When BaEr2Se4 (space group #62) is calculated with r2SCAN+rVV10, the mh* (∥ a) is 0.34 m0, the hole effective mass along c is 1.4 m0 and the hole mass along the b-axis is 2.0 m0. We ran r2SCAN+U on SrCuCoF7 (space group #15) and found that its cell volume per atom is 14 Å^3/atom. When Bi2ScS4Br (space group #12) is calculated with r2SCAN+rVV10 shifted to the HSE06 gap, the calculated offset of the absorption onset above the band gap is 0.18 eV, the direct absorption onset at α = 10 μm⁻¹ is 3.19 eV, the coefficient of direct absorption for 589 nm light is 0.00 per μm and the maximum theoretical PV efficiency for a 0.5-micrometer-thick absorber (direct absorption only) is 7.8 %. Experimentally, PtAs2 (Pa-3) has a formation enthalpy of -175.7 kJ/mol (powder, 298 K, torsion effusion decomposition pressures). We ran BEEF-vdW on sperrylite (PtAs2) and found that its formation energy per atom is -0.4 eV per atom.